* NiSn₃(PO₄)₄ (Pm, No. 6): r²SCAN+U electron effective mass along b 0.50 m0, mn* at 22° to the bc-plane normal 1.6 m0, conduction-band effective mass at 5° from [101̄] 1.9 m0
* film of pentatitanium trisilicide (0001) on bismuth oxysulfide (110): r²SCAN+rVV10 shortest film–substrate distance 1.79 Å, interfacial dipole energy -0.261 eV
* Y₂NpO₆ (Immm, No. 71): r²SCAN+U magnitude of ms(Np) with SOC 1.04 μ_B
* PrCuSi (P63/mmc): DFT (r2SCAN) free-carrier plasma energy without interband screening 2.92 eV, lowest bare plasma energy over all polarisations 1.61 eV, lowest plasmon frequency 14.06 eV, localized surface plasmon resonance quality factor −ε1/ε2 at 633 nm 0.13, solar absorptivity of the opaque material 50 %, luminous transmittance of a 10 nm thick film 50 %
* cobalt distannide on diamond(110): DFT (r2SCAN) interface energy 3.86 J/m2
* CoIr₂Ge₄ (C2/m, No. 12): PBEsol+DMFT largest lasting magnetic moment of any d shell in the paramagnetic regime 0.302 μ_B, highest instantaneous on-site magnetic moment of the d electrons 1.379 μ_B, m*/m_band 1.347
* BiScO₄ (Cmmm, No. 65): r²SCAN shifted to the HSE06 gap calculated onset–gap separation (E_onset − E_gap) 0.64 eV, absorption threshold for vertical transitions at α = 10 μm⁻¹ 3.24 eV, α_dir(589 nm) 0.060 per μm, ideal solar cell efficiency η (thickness L = 0.5 μm, direct absorption) 10.7 %
* GST(0001)/CaCd₂As₂(0001) heterojunction: r²SCAN+rVV10 with HSE06 band edges hole barrier from Ge₂Sb₂Te₅ into CaCd₂As₂ -0.27 eV, electron barrier from CaCd₂As₂ into Ge₂Sb₂Te₅ -0.84 eV
* cubic lanthanum aluminate: DFT (PBEsol) atomic volume 11 Å3/atom; vs experiment: volume = 11.11 Å³/atom (diffraction)
* HfPdCuGe₂ (I4̄m2, No. 119): PET-OMat-S (machine-learned potential) lowest zone-center optical phonon frequency (negative if imaginary) 78.46 cm⁻¹
* ordered CoSn₀.₅Ge₀.₅ (P2₁/c, No. 14): DFT (r2SCAN) free-carrier plasma energy without interband screening 3.07 eV, lowest bare plasma energy over all polarisations 2.15 eV, lowest plasmon frequency 17.89 eV, solar absorptivity of the opaque material 49 %, luminous transmittance of a 10 nm thick film 31 %, bandwidth of hyperbolic dispersion 0.00 eV
* amorphous Fe36Co34B30: DFT (r2SCAN) (remark: a learned potential made the glass) specific heat capacity in the harmonic approximation at 100 K 0.220 J/(g K), specific heat capacity in the harmonic approximation at 150 K 0.325 J/(g K), specific heat capacity in the harmonic approximation at 200 K 0.395 J/(g K), specific heat capacity in the harmonic approximation at 250 K 0.441 J/(g K), specific heat capacity in the harmonic approximation at 300 K 0.473 J/(g K), specific heat capacity in the harmonic approximation at 400 K 0.511 J/(g K)